{"formula": "Sc2CoPdC", "sg": "P4/mmm", "xc": "r2SCAN meta-GGA", "average interband ε₂ between 800 and 2500 nm": 28}
{"formula": "MgCdSi2P4", "sg": "I-4", "xc": "DFT (PBEsol)", "remark": "without LO-TO splitting", "top zone-centre optical mode [cm⁻¹]": 477}
{"formula": "Ti2PdZn", "sg": "I4/mmm", "xc": "r2SCAN meta-GGA", "width of the hyperbolic frequency range [eV]": 0.00, "average interband ε₂ between 800 and 2500 nm": 33}
{"formula": "HfTi3P", "sg": "Pnma", "xc": "r2SCAN meta-GGA", "net spin moment [Bohr magnetons per atom]": 0.00}
{"formula": "Hf2PtP", "sg": "P21/m", "xc": "r2SCAN meta-GGA", "imaginary dielectric function ε2 (interband only) at 3 eV": 12, "imaginary dielectric function ε2 (interband only) at 5 eV": 12}
{"formula": "MgPdPt2O6", "sg": "Cmmm", "case": "at 300 K", "xc": "r2SCAN meta-GGA", "ω at 50% κph accumulation [cm⁻¹]": 76, "ω at 90% κph accumulation [cm⁻¹]": 184}
{"formula": "film of rhombohedral bismuth ferrite (11-20) on trigonal silicon nitride (10-10)", "xc": "r2SCAN+rVV10", "d_min (film–substrate) [Å]": 1.63}
{"formula": "FeB-type YPt", "xc": "r2SCAN meta-GGA", "ħω_p [eV]": 3.83, "root mean square (RMS) electron velocity on the Fermi surface [×10⁵ m/s]": 4.68, "product of resistivity and mean free path [×10⁻¹⁶ Ω m²]": 16.6, "smallest intraband plasma frequency [eV]": 3.13, "ωp,max [eV]": 4.24, "ρλ product along the best axis [×10⁻¹⁶ Ω m²]": 13.8}
{"formula": "In4P2NSb", "sg": "Pmm2", "xc": "r2SCAN meta-GGA", "G_VRH [GPa]": 32.04, "aggregate Young's modulus Y (VRH) [GPa]": 83.04, "νH": 0.296, "theoretical Vickers hardness (Hv, empirical model) [GPa]": 4.838, "longitudinal wave velocity of the polycrystalline aggregate [km s⁻¹]": 4.471, "aggregate shear-wave velocity VS [km s⁻¹]": 2.407}
{"formula": "NASICON sodium titanium phosphate", "case": "conduction electrons", "xc": "HSE06+SOC", "remark": "The electrons are so heavy that they may hop rather than move in bands, which the calculation assumes", "(S²σ/τ)_max at room temperature [×10¹⁰ W/(m K² s)]": 4.2, "(S²σ/τ)_max at T = 600 K [×10¹⁰ W/(m K² s)]": 6.2, "(S²σ/τ)_max at T = 900 K [×10¹⁰ W/(m K² s)]": 7.0}
{"formula": "Na2LaNpO6", "sg": "P21/c", "xc": "HSE06 hybrid DFT", "theoretical Eg (direct) [eV]": 3.14, "theoretical band gap including spin-orbit coupling [eV]": 2.67, "theoretical min. direct gap (incl. SOC) [eV]": 2.73}
{"formula": "BaPd2Si", "sg": "P63/mmc", "xc": "r2SCAN meta-GGA", "barium 5d density of states at the Fermi energy per eV per barium atom": 0.54, "palladium 4d density of states at the Fermi energy per eV per palladium atom": 0.30, "silicon 3p density of states at the Fermi energy per eV per silicon atom": 0.74}
{"formula": "Mg2SeS", "sg": "Pna21", "case": "(120) surface", "xc": "r2SCAN meta-GGA", "surface energy per unit area [J m-2]": 0.56}
{"formula": "In3AlP2As2", "sg": "R3m", "xc": "PET-MAD-S 1.6 (machine-learned potential)", "average κL at room temperature [W/(m K)]": 21.40, "lattice thermal conductivity κ⊥ (normal to c) at room temperature [W/(m K)]": 25.07, "c-axis κ_lat at room temperature [W/(m K)]": 14.06, "lattice thermal conductivity (κxx + κyy + κzz)/3 at room temperature with one isotope per element [W/(m K)]": 21.44}
{"formula": "rutile MgF2", "sg": "P42/mnm", "case": "+4.5% shear strain between [001] and [110]", "measured": "unstrained MgF2 (P42/mnm): band gap 12.4 eV (reflectance)", "xc": "GW (G0W0@PBE)", "theoretical min. direct gap [eV]": 11.35}
{"formula": "Ba2CaTe3", "sg": "P-3m1", "xc": "r2SCAN+rVV10", "enthalpy of formation [eV/atom]": -2.03}
{"formula": "Sn2BiNbO6", "sg": "R3", "xc": "HSE06 hybrid DFT", "theoretical energy band gap [eV]": 2.61}
{"formula": "MnNiSe3S", "sg": "Cm", "xc": "GAM", "remark": "doubtful: it includes the strain energy of another functional's geometry", "MnNiS4–MnNiSe4 mixing energy (C2/m endmembers as reference) [meV/atom]": -13.69}
{"formula": "Sc2W4Ge3C3", "sg": "C2/c", "xc": "r2SCAN meta-GGA", "average Bader volume of Sc [Å3]": 9.8, "average Bader volume of W [Å3]": 14.2, "average Bader volume of Ge [Å3]": 19.6, "average Bader volume of C [Å3]": 10.8}
{"formula": "Ga3SiCN3", "sg": "P3m1", "xc": "r2SCAN meta-GGA", "net spin moment [Bohr magnetons per atom]": 0.00}
{"formula": "iron cobaltite (Co2FeO4)", "sg": "Imma", "xc": "r2SCAN+U", "conduction-band effective mass [m_e]": 2.80}
{"formula": "Li4SnRuO6", "sg": "C2", "xc": "r2SCAN meta-GGA", "E_above_hull [meV/atom]": 20, "cohesive energy per atom [eV/atom]": 4.61, "mass per unit volume [g/cc]": 4.97, "spin-orbit-corrected formation energy per atom [eV/atom]": -1.868}
{"formula": "Ac2Hg5", "sg": "Cmcm", "xc": "r2SCAN meta-GGA", "modulus of elasticity in shear [GPa]": 11, "E-modulus [GPa]": 30}
{"formula": "NaNdSe2", "sg": "R-3m", "xc": "r2SCAN+SOC", "thermoelectric power of the undoped crystal at 900 K [μV K⁻¹]": -503}